DFT (r2SCAN) run on SrNiCuZn intermetallic (R3m) (remark: metallic, and in good metals electrons carry most of the heat) finished: electronic part of the thermal conductivity at 300 K derived from the electrical resistivity via the W–F law = 62 W/(m·K), ratio of bulk modulus to shear modulus = 2.28, longitudinal elastic wave velocity (vl) = 4.17 km/s, shear wave velocity = 2.19 km/s, average sound velocity = 2.45 km/s, ΘD = 269 K, minimum lattice thermal conductivity κ_min = 0.65 W/(m·K)
DFT (r2SCAN) run on Ti2ZnAl intermetallic (P4/mmm) (remark: metallic, and in good metals electrons carry most of the heat) finished: electronic part of the thermal conductivity at 300 K derived from the electrical resistivity via the W–F law = 27 W/(m·K), ratio of bulk modulus to shear modulus = 1.52, longitudinal elastic wave velocity (vl) = 6.57 km/s, shear wave velocity = 3.89 km/s, average sound velocity = 4.31 km/s, ΘD = 511 K, minimum lattice thermal conductivity κ_min = 1.3 W/(m·K)
DFT (r2SCAN) run on YPd7 intermetallic (Fm-3m) (remark: metallic, and in good metals electrons carry most of the heat) finished: electronic part of the thermal conductivity at 300 K derived from the electrical resistivity via the W–F law = 64 W/(m·K), ratio of bulk modulus to shear modulus = 3.32, longitudinal elastic wave velocity (vl) = 4.52 km/s, shear wave velocity = 2.09 km/s, average sound velocity = 2.36 km/s, ΘD = 279 K, minimum lattice thermal conductivity κ_min = 0.76 W/(m·K)
DFT (r2SCAN) run on YHf2Rh3 (P4/mmm) (remark: metallic, and in good metals electrons carry most of the heat) finished: electronic part of the thermal conductivity at 300 K derived from the electrical resistivity via the W–F law = 24 W/(m·K), ratio of bulk modulus to shear modulus = 3.84, longitudinal elastic wave velocity (vl) = 4.20 km/s, shear wave velocity = 1.85 km/s, average sound velocity = 2.09 km/s, ΘD = 236 K, minimum lattice thermal conductivity κ_min = 0.63 W/(m·K)
DFT (r2SCAN) run on Ti3SnC2 MAX phase (P63/mmc) (remark: metallic, and in good metals electrons carry most of the heat) finished: electronic part of the thermal conductivity at 300 K derived from the electrical resistivity via the W–F law = 47 W/(m·K), ratio of bulk modulus to shear modulus = 1.39, longitudinal elastic wave velocity (vl) = 7.48 km/s, shear wave velocity = 4.54 km/s, average sound velocity = 5.01 km/s, ΘD = 631 K, minimum lattice thermal conductivity κ_min = 1.6 W/(m·K)
DFT (r2SCAN) run on ordered W1.5Mo1.5Al (R32) (remark: metallic, and in good metals electrons carry most of the heat) finished: electronic part of the thermal conductivity at 300 K derived from the electrical resistivity via the W–F law = 29 W/(m·K), ratio of bulk modulus to shear modulus = 1.78, longitudinal elastic wave velocity (vl) = 6.01 km/s, shear wave velocity = 3.41 km/s, average sound velocity = 3.79 km/s, ΘD = 455 K, minimum lattice thermal conductivity κ_min = 1.2 W/(m·K)
DFT (r2SCAN) run on Y2AgSi (yttrium silver silicide) (Amm2) (remark: metallic, and in good metals electrons carry most of the heat) finished: electronic part of the thermal conductivity at 300 K derived from the electrical resistivity via the W–F law = 16 W/(m·K), ratio of bulk modulus to shear modulus = 1.72, longitudinal elastic wave velocity (vl) = 5.02 km/s, shear wave velocity = 2.87 km/s, average sound velocity = 3.19 km/s, ΘD = 330 K, minimum lattice thermal conductivity κ_min = 0.72 W/(m·K)
DFT (r2SCAN) run on V2Pt3Zn intermetallic (P4/mmm) (remark: metallic, and in good metals electrons carry most of the heat) finished: electronic part of the thermal conductivity at 300 K derived from the electrical resistivity via the W–F law = 40 W/(m·K), ratio of bulk modulus to shear modulus = 1.86, longitudinal elastic wave velocity (vl) = 4.92 km/s, shear wave velocity = 2.75 km/s, average sound velocity = 3.06 km/s, ΘD = 375 K, minimum lattice thermal conductivity κ_min = 0.98 W/(m·K)
DFT (r2SCAN) run on Ti4AlGeN2 (P-6m2) (remark: metallic, and in good metals electrons carry most of the heat) finished: electronic part of the thermal conductivity at 300 K derived from the electrical resistivity via the W–F law = 33 W/(m·K), ratio of bulk modulus to shear modulus = 1.47, longitudinal elastic wave velocity (vl) = 8.04 km/s, shear wave velocity = 4.80 km/s, average sound velocity = 5.31 km/s, ΘD = 675 K, minimum lattice thermal conductivity κ_min = 1.8 W/(m·K)
DFT (r2SCAN) run on HfTiP (P-62m) (remark: metallic, and in good metals electrons carry most of the heat) finished: electronic part of the thermal conductivity at 300 K derived from the electrical resistivity via the W–F law = 7.0 W/(m·K), ratio of bulk modulus to shear modulus = 1.62, longitudinal elastic wave velocity (vl) = 5.88 km/s, shear wave velocity = 3.42 km/s, average sound velocity = 3.80 km/s, ΘD = 449 K, minimum lattice thermal conductivity κ_min = 1.1 W/(m·K)
r2SCAN+rVV10 run on La3GeS2 (P-3m1) (remark: metallic, and in good metals electrons carry most of the heat) finished: Wiedemann–Franz estimate of the electron thermal conductivity in r2SCAN at 300 K = 15 W/(m·K), ratio of bulk modulus to shear modulus = 1.76, longitudinal elastic wave velocity (vl) = 4.74 km/s, shear wave velocity = 2.69 km/s, average sound velocity = 2.99 km/s, ΘD = 296 K, minimum lattice thermal conductivity κ_min = 0.62 W/(m·K)
DFT (r2SCAN) run on Cu2Sn intermetallic (P4/nmm) (remark: metallic, and in good metals electrons carry most of the heat) finished: electronic part of the thermal conductivity at 300 K derived from the electrical resistivity via the W–F law = 120 W/(m·K), ratio of bulk modulus to shear modulus = 2.72, longitudinal elastic wave velocity (vl) = 4.24 km/s, shear wave velocity = 2.11 km/s, average sound velocity = 2.36 km/s, ΘD = 281 K, minimum lattice thermal conductivity κ_min = 0.75 W/(m·K)
DFT (r2SCAN) run on CaGa3Ge (calcium gallium germanide) (Cm) (remark: metallic, and in good metals electrons carry most of the heat) finished: carrier thermal conductivity LσT at 300 K calculated with PBEsol = 20 W/(m·K), ratio of bulk modulus to shear modulus = 1.92, longitudinal elastic wave velocity (vl) = 4.28 km/s, shear wave velocity = 2.37 km/s, average sound velocity = 2.64 km/s, ΘD = 287 K, minimum lattice thermal conductivity κ_min = 0.67 W/(m·K)
DFT (r2SCAN) run on BaMgAgAu intermetallic (R3m) (remark: metallic, and in good metals electrons carry most of the heat) finished: electronic part of the thermal conductivity at 300 K derived from the electrical resistivity via the W–F law = 41 W/(m·K), ratio of bulk modulus to shear modulus = 2.25, longitudinal elastic wave velocity (vl) = 3.07 km/s, shear wave velocity = 1.62 km/s, average sound velocity = 1.81 km/s, ΘD = 178 K, minimum lattice thermal conductivity κ_min = 0.38 W/(m·K)
DFT (r2SCAN) run on Hf4ZrCu intermetallic (P4/mmm) (remark: metallic, and in good metals electrons carry most of the heat) finished: electronic part of the thermal conductivity at 300 K derived from the electrical resistivity via the W–F law = 11 W/(m·K), ratio of bulk modulus to shear modulus = 2.24, longitudinal elastic wave velocity (vl) = 3.86 km/s, shear wave velocity = 2.04 km/s, average sound velocity = 2.28 km/s, ΘD = 248 K, minimum lattice thermal conductivity κ_min = 0.59 W/(m·K)
DFT (r2SCAN) run on L21 YAg2In (remark: metallic, and in good metals electrons carry most of the heat) finished: electronic part of the thermal conductivity at 300 K derived from the electrical resistivity via the W–F law = 35 W/(m·K), ratio of bulk modulus to shear modulus = 3.18, longitudinal elastic wave velocity (vl) = 3.82 km/s, shear wave velocity = 1.80 km/s, average sound velocity = 2.03 km/s, ΘD = 219 K, minimum lattice thermal conductivity κ_min = 0.54 W/(m·K)
DFT (r2SCAN) run on V2GaC (vanadium gallium carbide) (P63/mmc) (remark: metallic, and in good metals electrons carry most of the heat) finished: electronic part of the thermal conductivity at 300 K derived from the electrical resistivity via the W–F law = 34 W/(m·K), ratio of bulk modulus to shear modulus = 1.43, longitudinal elastic wave velocity (vl) = 7.51 km/s, shear wave velocity = 4.51 km/s, average sound velocity = 4.99 km/s, ΘD = 653 K, minimum lattice thermal conductivity κ_min = 1.8 W/(m·K)
DFT (r2SCAN) run on La3Ni2B2N3 (I4/mmm) (remark: metallic, and in good metals electrons carry most of the heat) finished: electronic part of the thermal conductivity at 300 K derived from the electrical resistivity via the W–F law = 26 W/(m·K), ratio of bulk modulus to shear modulus = 2.13, longitudinal elastic wave velocity (vl) = 5.93 km/s, shear wave velocity = 3.18 km/s, average sound velocity = 3.56 km/s, ΘD = 439 K, minimum lattice thermal conductivity κ_min = 1.2 W/(m·K) [observed: Debye temperature 303 K (polycrystal, calorimetric, T^3 term of the normal-state heat capacity in 9 T)]
DFT (r2SCAN) run on RhAu7 (Fm-3m) (remark: metallic, and in good metals electrons carry most of the heat) finished: electronic part of the thermal conductivity at 300 K derived from the electrical resistivity via the W–F law = 47 W/(m·K), ratio of bulk modulus to shear modulus = 9.56, longitudinal elastic wave velocity (vl) = 3.21 km/s, shear wave velocity = 0.97 km/s, average sound velocity = 1.11 km/s, ΘD = 128 K, minimum lattice thermal conductivity κ_min = 0.43 W/(m·K)
DFT (r2SCAN) run on Y3NiZn2Al3 intermetallic (P-62m) (remark: metallic, and in good metals electrons carry most of the heat) finished: electronic part of the thermal conductivity at 300 K derived from the electrical resistivity via the W–F law = 15 W/(m·K), ratio of bulk modulus to shear modulus = 1.65, longitudinal elastic wave velocity (vl) = 5.49 km/s, shear wave velocity = 3.18 km/s, average sound velocity = 3.52 km/s, ΘD = 390 K, minimum lattice thermal conductivity κ_min = 0.91 W/(m·K)
DFT (r2SCAN) run on GdRhSi3 (I4mm) (remark: metallic, and in good metals electrons carry most of the heat) finished: carrier thermal conductivity LσT at 300 K calculated with PBEsol = 22 W/(m·K), ratio of bulk modulus to shear modulus = 2.09, longitudinal elastic wave velocity (vl) = 5.60 km/s, shear wave velocity = 3.03 km/s, average sound velocity = 3.38 km/s, ΘD = 391 K, minimum lattice thermal conductivity κ_min = 0.98 W/(m·K)
DFT (r2SCAN) run on ordered NbW0.5Mo0.5 (P4/mmm) (remark: metallic, and in good metals electrons carry most of the heat) finished: electronic part of the thermal conductivity at 300 K derived from the electrical resistivity via the W–F law = 160 W/(m·K), ratio of bulk modulus to shear modulus = 2.96, longitudinal elastic wave velocity (vl) = 5.44 km/s, shear wave velocity = 2.63 km/s, average sound velocity = 2.95 km/s, ΘD = 344 K, minimum lattice thermal conductivity κ_min = 0.91 W/(m·K)
r2SCAN+rVV10 run on Sc2SbTe (P63/mmc) (remark: metallic, and in good metals electrons carry most of the heat) finished: Wiedemann–Franz estimate of the electron thermal conductivity in r2SCAN at 300 K = 22 W/(m·K), ratio of bulk modulus to shear modulus = 1.69, longitudinal elastic wave velocity (vl) = 4.80 km/s, shear wave velocity = 2.76 km/s, average sound velocity = 3.06 km/s, ΘD = 311 K, minimum lattice thermal conductivity κ_min = 0.67 W/(m·K)
DFT (r2SCAN) run on YPt (Cmcm) (remark: metallic, and in good metals electrons carry most of the heat) finished: electronic part of the thermal conductivity at 300 K derived from the electrical resistivity via the W–F law = 45 W/(m·K), ratio of bulk modulus to shear modulus = 3.21, longitudinal elastic wave velocity (vl) = 3.82 km/s, shear wave velocity = 1.79 km/s, average sound velocity = 2.02 km/s, ΘD = 214 K, minimum lattice thermal conductivity κ_min = 0.52 W/(m·K)
DFT (r2SCAN) run on Zr2MoIn (P4/mmm) (remark: metallic, and in good metals electrons carry most of the heat) finished: electronic part of the thermal conductivity at 300 K derived from the electrical resistivity via the W–F law = 20 W/(m·K), ratio of bulk modulus to shear modulus = 2.57, longitudinal elastic wave velocity (vl) = 4.83 km/s, shear wave velocity = 2.44 km/s, average sound velocity = 2.74 km/s, ΘD = 298 K, minimum lattice thermal conductivity κ_min = 0.72 W/(m·K)
DFT (r2SCAN) run on ScMgPdCu intermetallic (F-43m) (remark: metallic, and in good metals electrons carry most of the heat) finished: electronic part of the thermal conductivity at 300 K derived from the electrical resistivity via the W–F law = 62 W/(m·K), ratio of bulk modulus to shear modulus = 2.74, longitudinal elastic wave velocity (vl) = 4.95 km/s, shear wave velocity = 2.45 km/s, average sound velocity = 2.75 km/s, ΘD = 322 K, minimum lattice thermal conductivity κ_min = 0.85 W/(m·K)
DFT (r2SCAN) run on MgTa3B8 (magnesium tantalum boride) (P6/mmm) (remark: metallic, and in good metals electrons carry most of the heat) finished: carrier thermal conductivity LσT at 300 K calculated with PBEsol = 41 W/(m·K), ratio of bulk modulus to shear modulus = 1.23, longitudinal elastic wave velocity (vl) = 7.30 km/s, shear wave velocity = 4.55 km/s, average sound velocity = 5.02 km/s, ΘD = 712 K, minimum lattice thermal conductivity κ_min = 2.1 W/(m·K)
DFT (r2SCAN) run on ScRhPtIn intermetallic (I-4m2) (remark: metallic, and in good metals electrons carry most of the heat) finished: electronic part of the thermal conductivity at 300 K derived from the electrical resistivity via the W–F law = 85 W/(m·K), ratio of bulk modulus to shear modulus = 2.23, longitudinal elastic wave velocity (vl) = 4.82 km/s, shear wave velocity = 2.55 km/s, average sound velocity = 2.85 km/s, ΘD = 331 K, minimum lattice thermal conductivity κ_min = 0.84 W/(m·K)
DFT (r2SCAN) run on Sc3Mg2Ag (P4/mmm) (remark: metallic, and in good metals electrons carry most of the heat) finished: electronic part of the thermal conductivity at 300 K derived from the electrical resistivity via the W–F law = 24 W/(m·K), ratio of bulk modulus to shear modulus = 1.87, longitudinal elastic wave velocity (vl) = 5.31 km/s, shear wave velocity = 2.97 km/s, average sound velocity = 3.30 km/s, ΘD = 350 K, minimum lattice thermal conductivity κ_min = 0.79 W/(m·K)
DFT (r2SCAN) run on Mg2AuSn intermetallic (P4/mmm) (remark: metallic, and in good metals electrons carry most of the heat) finished: electronic part of the thermal conductivity at 300 K derived from the electrical resistivity via the W–F law = 82 W/(m·K), ratio of bulk modulus to shear modulus = 4.43, longitudinal elastic wave velocity (vl) = 3.30 km/s, shear wave velocity = 1.38 km/s, average sound velocity = 1.56 km/s, ΘD = 169 K, minimum lattice thermal conductivity κ_min = 0.45 W/(m·K)
DFT (r2SCAN) run on Ti10Si3As3 (P-62m) (remark: metallic, and in good metals electrons carry most of the heat) finished: electronic part of the thermal conductivity at 300 K derived from the electrical resistivity via the W–F law = 10 W/(m·K), ratio of bulk modulus to shear modulus = 1.93, longitudinal elastic wave velocity (vl) = 6.76 km/s, shear wave velocity = 3.74 km/s, average sound velocity = 4.17 km/s, ΘD = 497 K, minimum lattice thermal conductivity κ_min = 1.3 W/(m·K)
DFT (r2SCAN) run on PrOs2Si2 (praseodymium osmium silicide) (I4/mmm) (remark: metallic, and in good metals electrons carry most of the heat) finished: electronic part of the thermal conductivity at 300 K derived from the electrical resistivity via the W–F law = 47 W/(m·K), ratio of bulk modulus to shear modulus = 1.61, longitudinal elastic wave velocity (vl) = 5.03 km/s, shear wave velocity = 2.93 km/s, average sound velocity = 3.25 km/s, ΘD = 372 K, minimum lattice thermal conductivity κ_min = 0.90 W/(m·K)